First-principles data

Calculations on Si₅Se₇ (C2/m, monoclinic) with PET-OMat-S (machine-learned potential) (remark: doubtful: it relaxed to a cell whose proportions differ from the given one's by over 8%) yield a mean atomic volume of 23 Å^3/atom.
Calculations on TlAg₂RbSe₂ (P-3m1, trigonal) with PET-OMat-S (machine-learned potential) yield a mean atomic volume of 29 Å^3/atom.
With DFT-r2SCAN, we obtain for SnPb₇Se₈ (Fm-3m, cubic) (biaxial ε_∥ = +0.5%, (001) plane) a mean atomic volume of 29 Å^3/atom.
With DFT-r2SCAN, we obtain for TlNdMo2O8 (P4/nnc) a mean atomic volume of 16 Å^3/atom.
Calculations on zinc-blende MgTe (under uniaxial strain of +2.4% in the [001] direction) with DFT-r2SCAN yield a mean atomic volume of 34 Å^3/atom. Experimentally, unstrained MgTe (P63mc) has a volume of 33.00 Å³/atom (diffraction).
With DFT-r2SCAN, we obtain for RuRhYb₂O₆ (C2/m, monoclinic) a mean atomic volume of 12 Å^3/atom.
Calculations on In₂CuZr (P4/mmm, tetragonal) with DFT-r2SCAN yield a mean atomic volume of 19 Å^3/atom.
With DFT-r2SCAN, we obtain for Co₂FeGd₂ (Immm, orthorhombic) a mean atomic volume of 18 Å^3/atom.
With r2SCAN+rVV10, we obtain for ScYTe₆ (Amm2, orthorhombic) a mean atomic volume of 29 Å^3/atom.
Calculations on Ti₅HfC₃ (P31m, trigonal) with DFT-r2SCAN yield a mean atomic volume of 14 Å^3/atom.
With r2SCAN+rVV10, we obtain for Ti₄Ba₇O₁₅ (I4/mmm, tetragonal) a mean atomic volume of 15 Å^3/atom.
With DFT-PBEsol, we obtain for Al₃InP₃Sb (Pmm2, orthorhombic) a mean atomic volume of 24 Å^3/atom.
With DFT-r2SCAN, we obtain for WAs₂ (C2/m, monoclinic) a mean atomic volume of 17 Å^3/atom.
With PET-OMAD-S (machine-learned potential), we obtain for GeSi₇ (Cm, monoclinic) (biaxial ε_∥ = -0.8%, (001) plane) a mean atomic volume of 20 Å^3/atom.
Calculations on AuInZrTe3 (P21/m) with r2SCAN+rVV10 yield a mean atomic volume of 29 Å^3/atom.
With DFT-r2SCAN, we obtain for Rh₂S₃ (Pbcn, orthorhombic) a mean atomic volume of 16 Å^3/atom. Experimentally, Rh2S3 (Pbcn) has a volume of 15.54 Å³/atom (diffraction).